Simulation summary

compound & symmetry & case & functional & remark & result & experiment \\
\hline
CaTi4(AsO4)6 & R-3 & - & r2SCAN & - & computed least direct gap slope with log volume -3.35 eV; hydrostatic bulk modulus 58.3 GPa & - \\
ZnCd2MgO4 & Imma & - & r2SCAN & without LO-TO splitting & highest zone-center phonon frequency 508 cm-1 & - \\
Sc7C2Sb3 & Cmmm & - & r2SCAN & - & electrons per atom (filled shells, Sb 5p) 3.9; band centre from the Fermi level (filled shells, Sb 5p) -3.60 eV & - \\
Zr2TiAuO & P4/mmm & - & r2SCAN & - & volume 16.3 Å³/atom & - \\
monoclinic silicon arsenide & - & at 600 K & r2SCAN+rVV10 & - & median speed (heat carriers along the best direction) 2.3 km/s; median lifetime (heat carriers along the best direction) 19 ps & - \\
Ag3Y3TeS8 & R-3m & - & r2SCAN with spin–orbit coupling & - & undoped carriers of each sign (900 K) 1e+16 per cm³ & - \\
γ′-vanadia & Pnma & - & r2SCAN & - & electronic permittivity 5.00; ionic permittivity 15.9; refractive index 2.24; birefringence 0.465; reflectance below the gap 0.146; electronic polarisability 13.2 Å³ per formula unit & V2O5 (Pmmn): electronic permittivity 4, refractive index 2.42 \\
Bi4Rh7S4 & C2/m & - & r2SCAN & - & permittivity at 633 nm (ε1) 4.3; permittivity at 633 nm (ε2) 20 & - \\
Hg(OH)F (mercury(II) hydroxide fluoride) & P212121 & holes in the valence band & HSE06 with spin–orbit coupling & - & Seebeck coefficient at 600 K (doping 1e+18 per cm³) 744 μV/K; Seebeck coefficient at 600 K (doping 1e+19 per cm³) 546 μV/K; Seebeck coefficient at 600 K (doping 1e+20 per cm³) 351 μV/K; Seebeck coefficient at 600 K (doping 1e+21 per cm³) 169 μV/K & - \\
AlScCa & P63/mmc & - & r2SCAN & - & field gradient's asymmetry (Al) 0.00; quadrupole coupling size (Al) 5.41 MHz; highest NQR line (Al) 1.62 MHz & - \\
AgAsSe2 & R-3m & - & MS2 & - & formation energy -0.03 eV/atom & AgAsSe2 (phase not stated): formation enthalpy -54.4 kJ/mol, or -0.141 eV/atom (298 K, EMF) \\
Pbcn W2C(101) on P42/nmc HfO2(101) & - & - & r2SCAN+rVV10 & - & shortest distance across 2.16 Å; interface dipole 0.48 eV & - \\
chalcopyrite-type CuPN2 & - & point defect Pt_P, 25% Pt & HSE06 & doubtful: the cells may be in different spin or electronic states, so their differences needn't come from the stated change & computed widest gap near the Fermi level 1.597 eV; computed gap between filled and empty levels 0.000 eV & - \\
Ag2Mo2O11Se2 & C2/c & - & r2SCAN & - & r2SCAN gap without the coupling 2.06 eV & - \\
CuCoLa & P21/c & - & r2SCAN & - & states at the Fermi level per eV per atom of its element (La 5d) 0.70; states at the Fermi level per eV per atom of its element (La 4f) 0.076; states at the Fermi level per eV per atom of its element (Co 3d) 0.86; states at the Fermi level per eV per atom of its element (Cu 3d) 0.10 & - \\
Pd3IrV2 & Pmm2 & - & r2SCAN & - & bulk modulus 205 GPa & - \\
film of Ca(OH)2 (0001) on Ni (111) & - & - & r2SCAN+rVV10 & an idealized interface; this method failed its lab check & inverse interface capacitance with relaxed ions -5.5 m²/F; added equivalent oxide thickness with relaxed ions -1.9 Å & - \\
Cu2GeO3 & Imm2 & - & HSE06 with spin–orbit coupling & - & undoped conductivity over relaxation time (900 K) 0.0037 ×10¹⁸ per Ω m s & - \\
2H-tantalum diselenide & P63/mmc & - & r2SCAN+rVV10 & - & formation energy -0.94 eV/atom & - \\
Sr2BiVO6 & Cmc21 & at 300 K & r2SCAN & - & lattice thermal conductivity (a) 1.6 W/(m K); lattice thermal conductivity (b) 0.81 W/(m K); lattice thermal conductivity (c) 2.6 W/(m K) & - \\
CrV2P3O12 & C2/c & - & r2SCAN+U & - & elastic constant (C46) 5.8 GPa & - \\
Zn2LiNaRb2O4 & Cm & - & MACE-MPA-0 (machine-learned potential) & - & volume 16.1 Å³/atom & - \\
HgTe (mercuric telluride) & P63/mmc & - & LDA & - & computed band gap 0.00 eV & HgTe (F-43m): band gap 0 eV (a semimetal, at an unstated temperature) \\
Ag3Sc3AlSe8 & R-3m & - & r2SCAN & - & resistivity times mean free path along worst axis 43.5 ×10⁻¹⁶ Ω m² & - \\
AgY5Se8 & F-43m & at 300 K & r2SCAN+rVV10 & - & frequency below which heat is carried in 100 nm grains (50%) 34 cm-1; frequency below which heat is carried in 100 nm grains (90%) 110 cm-1 & - \\
HfTi2Ni2Pd2As4 & Pm & holes & HSE06 with spin–orbit coupling & - & highest power factor over relaxation time (300 K) 5.8 ×10¹⁰ W/(m K² s); highest power factor over relaxation time (600 K) 8.8 ×10¹⁰ W/(m K² s); highest power factor over relaxation time (900 K) 7.5 ×10¹⁰ W/(m K² s) & - \\
Sn2PtSc6 & P-62m & - & r2SCAN & - & formation energy -0.77 eV/atom & - \\
Ge5SeS4 & C2/m & - & r2SCAN & - & bulk modulus 54 GPa & - \\
CrTlK2Cl8 & P2/m & - & HSE06 & - & computed least direct gap 2.85 eV; computed band gap with spin-orbit coupling 2.57 eV & - \\
film of MgB4 (001) on Bi2O2Se (112) & - & - & r2SCAN+rVV10 & - & work of separation 1.73 J/m²; shortest distance across 1.95 Å & - \\
Ba2PN3 & Cmce & - & r2SCAN & - & mean electron effective mass 0.94 m_e & - \\
orthorhombic Ni3Sb & - & - & r2SCAN & - & volume 12.5 Å³/atom & volume 13.02 Å³/atom (diffraction) \\